DFT (r2SCAN) predicts that SrPd<sub>7</sub>Sn<sub>2</sub>P<sub>2</sub> [C2/m] has an imaginary dielectric function ε<sub>2</sub> (interband only) at 3 eV of 9.6 and an imaginary dielectric function ε<sub>2</sub> (interband only) at 5 eV of 6.0. DFT (r2SCAN) predicts that ScTiCo<sub>2</sub>Si<sub>2</sub> [P2<sub>1</sub>/c] has a total magnetic moment per atom of 0.00 μB per atom. HSE06 + SOC gives electrons in lithium aluminum molybdate [P-1] (remark: The electrons are so heavy that they may hop rather than move in bands, which the calculation assumes) a thermoelectric power at 900 K and a carrier density of 1e+18 cm⁻³ of -833 μV K⁻¹, a thermoelectric power at 900 K and a carrier density of 1e+19 cm⁻³ of -635 μV K⁻¹, a thermoelectric power at 900 K and a carrier density of 1e+20 cm⁻³ of -436 μV K⁻¹ and a thermoelectric power at 900 K and a carrier density of 1e+21 cm⁻³ of -240 μV K⁻¹. DFT (r2SCAN) predicts that the (100) surface of Ca5Au2 [C2/c] (ending in Ca over Au) has a WF of 2.68 eV. DFT (r2SCAN) predicts that TiMn5Al4 [P4/mmm] has an avg. Bader charge (Ti) of 1.07 e, an avg. Bader charge (Mn) of -0.62 e and an avg. Bader charge (Al) of 0.51 e. r2SCAN+rVV10 gives a random alloy of Pb<sub>x</sub>Ni<sub>1−x</sub>S (x = 0.938) [Fm-3m] a formation enthalpy of -0.62 eV atom⁻¹. DFT (r2SCAN) predicts that B20 RuGe [P213] (at 600 K) has a cubic anharmonic force as a percentage of the harmonic force at classical thermal displacements of 20, a % of heat-carrying phonon scattering from 4ph processes of 9 and a coherence contribution to lattice thermal conductivity in percent of 5. r2SCAN+rVV10 predicts that SrCaSn<sub>2</sub>As<sub>2</sub> [P4mm] has an ε<sub>1</sub> at 633 nm of 5.4 and an Im(ε) at 633 nm of 9.7. r2SCAN-L gives Ta<sub>2</sub>Se [P4/nmm] (+2.4% uniaxial deformation along [100], cell otherwise fixed) an average DOS within approximately ±0.2 eV of the Fermi level of 0.589 states/eV per atom. DFT (r2SCAN) gives YRuRh<sub>2</sub>B [P4/mmm] (remark: metallic, and in good metals electrons carry most of the heat) a ratio of bulk modulus to shear modulus of 1.83, a longitudinal sound velocity v<sub>L</sub> of 6.11 km s⁻¹, a shear wave velocity of 3.43 km s⁻¹, a Debye sound velocity v<sub>D</sub> of 3.82 km s⁻¹, a Θ<sub>D</sub> of 466 K and a κ<sub>ph</sub>,min of 1.2 W/(m K). DFT (r2SCAN) gives α-ThSi2-type calcium disilicide an average volume per atom of 20.4 Å3/atom. Experiment gives CaSi2 (P-3m1) a volume of 22.25 Å³/atom (diffraction). DFT (r2SCAN) gives iron(III) iodate [P6<sub>3</sub>] a total magnetic moment per atom of 0.00 μB per atom. a dielectric-dependent hybrid + SOC gives β-In0.25Ga1.75O3/β-Al0.25In0.25Ga1.5O3 on β-Al0.25In0.25Ga1.5O3(−201) a conduction-band offset (β-Al<sub>0.25</sub>In<sub>0.25</sub>Ga<sub>1.5</sub>O<sub>3</sub> minus β-In<sub>0.25</sub>Ga<sub>1.75</sub>O<sub>3</sub>) of 0.148 eV, a calculated band gap E<sub>g</sub> of β-In<sub>0.25</sub>Ga<sub>1.75</sub>O<sub>3</sub> of 4.80 eV and a calculated band gap E<sub>g</sub> of β-Al<sub>0.25</sub>In<sub>0.25</sub>Ga<sub>1.5</sub>O<sub>3</sub> of 4.95 eV. hybrid DFT (HSE06) gives zinc selenide [R3m] (at the lattice parameters of ZnS) a calculated band gap of 3.20 eV. As measured, unstrained ZnSe (zincblende, F-43m) has a band gap of 2.67 eV. r2SCAN+rVV10 gives Cu<sub>2</sub>MgSnTe<sub>4</sub> [I-42m] a heat capacity per unit mass at constant volume and 298 K of 0.245 J/g·K. DFT (r2SCAN) predicts that K<sub>6</sub>NaCaSc(CN<sub>2</sub>)<sub>6</sub> [R3m] has an average volume per atom of 15.4 Å3/atom. DFT (r2SCAN) predicts that YMn2Si3 [Cmcm, No. 63] has a total magnetic moment per atom of 0.00 μB per atom. SOGGA predicts that Sc<sub>3</sub>Ti<sub>5</sub>C<sub>8</sub> [R-3m] has an average DOS within approximately ±0.4 eV of the Fermi level of 0.356 states/eV per atom. r2SCAN+U predicts that Mn<sub>3</sub>O<sub>2</sub>F<sub>4</sub> [Pmn2<sub>1</sub>] has a Mn 3d orbital occupancy per atom of 4.9, a VBM-referenced center of mass of the occupied Mn 3d partial DOS of -3.61 eV, an O 2p orbital occupancy per atom of 5.1, a VBM-referenced center of mass of the occupied O 2p partial DOS of -3.60 eV, a F 2p orbital occupancy per atom of 5.7 and a VBM-referenced center of mass of the occupied F 2p partial DOS of -5.36 eV. r2SCAN+rVV10 shifted to the HSE06 gap gives Na2InPuBr6 [R3] a calculated excess of the optical onset over the energy gap of 0.17 eV, a direct optical absorption onset E<sub>onset</sub> at 10 μm⁻¹ of 5.01 eV, an optical absorption coefficient for vertical transitions at a wavelength of 589 nm of 0.00 per μm and an ideal solar conversion efficiency of a 0.5 micron thick PV cell without phonon-assisted absorption of 4.9 %. r2SCAN0 predicts that GeSiB2As4O13 [P1] has an average volume per atom of 15.8 Å3/atom. r2SCAN+rVV10 gives Ba6Sb2I3Br [C2/m] a N(E<sub>F</sub>) of 0.40 per eV per atom. optB86b-vdW predicts that NaCl-type lithium bromide has a bulk elastic modulus of 28 GPa. Experimentally, LiBr (Fm-3m) has a bulk modulus of 24.7 GPa. DFT-PBEsol predicts that AgP<sub>3</sub>O<sub>8</sub> [C2/m] has a refractive index at a wavelength of 193 nm of 2.121, a k (193 nm) of 0.318 and a mean long-wavelength refractive index of 1.723.